Simulation summary

Task: estimate the DFT-r2SCAN result for Re3Ni (space group Pm-3m).
Answer: V/N 13.6 A^3/atom

Task: estimate the PBEsol+DMFT result for CoNi3Ag4 (space group R3m).
Answer: max. long-lived d moment (PM state) 1.727 μB and largest instantaneous d-electron local moment 1.911 μB

Q: What does DFT-r2SCAN give for Ca2MgNi3As4 (space group P-4m2)?
A: The density of states at the Fermi energy is 0.35 per eV per atom.

Task: estimate the rVV10 result for spinel MnCr2S4 (space group Fd-3m).
Answer: μ_spin(Mn) 3.81 μB and μ_spin(Cr) 2.50 μB
Experimentally, it has an ordered moment of 4.7 μB (powder, for Mn, 4.2 K, neutron diffraction) and an ordered moment of 3 μB (for Cr, at 4.2 K, by neutron diffraction).

Q: What does DFT-HSE06 give for a sulfur antisite on the zinc site in ordered ZnSe0.25S0.75 (space group R3m) (3a site at (0, 0, 0.5)) (remark: further charges may be stable)?
A: The transition level ε(+1/0) measured from the VBM is 0.34 eV, the transition level ε(+1/0) measured down from the CBM is 2.38 eV, the transition level ε(0/-1) measured from the VBM is 1.55 eV, the transition level ε(0/-1) measured down from the CBM is 1.17 eV, the transition level ε(-1/-2) measured from the VBM is 1.65 eV and the transition level ε(-1/-2) measured down from the CBM is 1.07 eV.

Task: estimate the r²SCAN+rVV10 result for C3H5N5 (space group P21/c).
Answer: electron effective mass m_e* along the b direction 3.4 m_e and a-axis electron effective mass 4.6 m_e

Task: estimate the DFT-HSE06 result for CsAuF6 (space group R-3).
Answer: optical dielectric constant 2.39, refractive index (RI) 1.55, n_max − n_min 0.020, electronic zero-frequency reflectivity R(0) 0.046 and electronic polarizability 10.8 Å³ per formula unit

Task: estimate the r²SCAN+rVV10 with HSE06 band edges result for F-43m TiPtGe(110) with a Fm-3m Al(111) overlayer, lattice match 2 (remark: this method failed a lab check: a barrier's change between two metals on one substrate).
Answer: n-type SBH 0.775 eV and p-type SBH 0.730 eV

Q: What does DFT-r2SCAN give for LiNb3Rh4Bi4 (space group I-42m)?
A: The average QTAIM atomic volume of Li is 3.8 Å³, the average QTAIM atomic volume of Nb is 16.1 Å³, the average QTAIM atomic volume of Rh is 21.7 Å³ and the average QTAIM atomic volume of Bi is 27.1 Å³.

Q: What does DFT-r2SCAN give for Co3NiAl2 (space group Cm) (-1.6% (100) biaxial strain)?
A: The a is 10.79 angstrom, the unit-cell edge length b is 2.626 angstrom, the cell length c is 5.042 angstrom, the volumetric mass density is 6.869 g cm⁻³, the average nearest-neighbor distance ⟨d_NN⟩ is 2.475 angstrom and the smallest first-neighbour distance of nickel is 2.465 angstrom.

Task: estimate the DFT-PBEsol result for Au4TeSe5 (space group I4/m).
Answer: lowest zone-centre optic mode frequency (negative when imaginary) 40.16 cm^-1

Q: What does DFT-r2SCAN give for Mg2Pd2Pt4P (space group I4/mmm)?
A: The mean net atomic charge of Mg from Bader analysis is 1.65 e, the mean net atomic charge of Pd from Bader analysis is -0.37 e, the mean net atomic charge of Pt from Bader analysis is -0.78 e and the mean net atomic charge of P from Bader analysis is 0.57 e.